Crystal, Symmetry, System, Functional, Remark, Result, expt.
CaRu2GeSi, P4/nmm, -, r²SCAN, -, magnetic moment 0.00 μ_B/atom, -
antifluorite Na2Te, -, -, PBEsol+SOC, -, directionally averaged hole effective mass (harmonic mean) 0.538 m0, -
Ac2TiO5, Pnma, -, r²SCAN, -, atomic volume 16.7 A^3/atom, -
cubic Laves phase CaIr2, -, with the lattice vectors of YIr2, PBEsol, -, calculated band-gap energy 0.00 eV, "unstrained CaIr2 (C15, Fd-3m): band gap 0 eV (a metal, no gap)"
hexagonal InGaO3, -, -, PBEsol, -, G_VRH 76.49 GPa; isotropic Young's modulus in the Voigt–Reuss–Hill (VRH) scheme 201.8 GPa; Voigt-Reuss-Hill Poisson ratio ν_VRH 0.320; longitudinal wave velocity of the polycrystalline aggregate 6.567 km s⁻¹; transverse sound velocity v_t of the polycrystalline aggregate 3.382 km s⁻¹; Θ_D (elastic) 498.8 K, -
MgNiGe2O6, C2/c, -, r2SCAN+U, -, magnetic moment 0.00 μ_B/atom, -
Li3MgPt2Ge2, R3m, -, r²SCAN, -, bulk modulus 99 GPa; modulus of rigidity (G) 41 GPa; Young's modulus (Y) 108 GPa, -
KPt4Ga4, I422, -, "r2SCAN, for the best-conducting or the mean polarisation", -, lowest plasmon energy (best-conducting or mean polarization) 11.71 eV, -
HfNb2N3, I4/mmm, -, LDA, -, calculated band-gap energy 0.00 eV, -
zinc-blende SiGe, F-43m, -0.8% biaxial strain in the (001) plane, GW (G0W0@PBE), -, calculated band-gap energy 0.94 eV, "Si0.5Ge0.5 (alloy, amorphous): optical gap 1.45 eV (film, hydrogenated a-Si,Ge:H, about 50 at.% Ge, glow discharge, Tauc plot)"
YGa2AlN4, Pm, -, PBE, doubtful: it includes the strain energy of another functional's geometry, ΔH_f -0.96 eV atom⁻¹, -
Na2Li2Cu2Se3, Immm, temperature: 300, "PET-MAD, anharmonic (SCPH), on a structure that the potential relaxed and DFT didn't", -, "static ω_min in the supercell (SCPH, ML potential, T = 300 K) 18 cm-1; SCPH static frequency of the lowest cell-doubling phonon at 300 K with an MLIP 28 cm-1; anharmonicity measure σ^A at 300 K (SCPH, MLIP) 0.40; vibrational free energy at 300 K from SCPH with a machine-learned potential -25.7 meV per atom; temperature above which the structure is dynamically stable by SCPH with a machine-learning interatomic potential 0.0 K", -
SrFe2Se4, I-4, -, r²SCAN, -, ΔH_f -0.89 eV atom⁻¹, -
CaFe2As2, I4/mmm, -, r2SCAN+rVV10, -, magnetic moment 0.00 μ_B/atom, -
CaHBr, P4/nmm, -, r2SCAN+rVV10, -, orientation-averaged dn/dp 38.61 10⁻³ per GPa; max. stress optical coefficient (SOC) 32.83 per TPa, -
Li4SeS, R-3m, 1 + 1 superlattice, PET-OMat-S (machine-learned potential), -, ΔH_f -1.31 eV atom⁻¹, -
WReS2Te2, Pmn2_1, -, r2SCAN+D3(BJ), -, DOS near E_F (about ±0.4 eV) 0.266 states/eV per atom, -
fluorite-type CoSi2, Fm-3m, P = 10 GPa, r²SCAN, -, lowest zone-centre optic mode frequency (negative when imaginary) 371.9 cm-1; dimensionless electron–phonon coupling λ_el-ph 0.358; mean free path of electrons at 300 K 12.55 nm, -
NaCuFe2O4, P-3m1, -, r2SCAN+U, -, theoretical density 4.94 g/cm^3; ΔE vs. competing phases 5 meV per atom, -
MgZnO2, I-42d, -, mBJ, -, calculated band-gap energy 3.85 eV, "MgZnO2 (alloy, P63mc): band gap 4.5 eV (film)"
Rb2SbNbO6, Fm-3m, -, PBEsol, -, static k value 24.8, -
B2NP, P3m1, +5.4% [11-20]/[1-100] shear strain, PBEsol, -, B_0 212 GPa, -
Tl3InAs2, P-1, -, r2SCAN+rVV10, -, B_0 33 GPa, -
ceria (CeO2), Fm-3m, at 2.5 GPa, LDA, doubtful, conduction-band effective mass 3.15 m0, -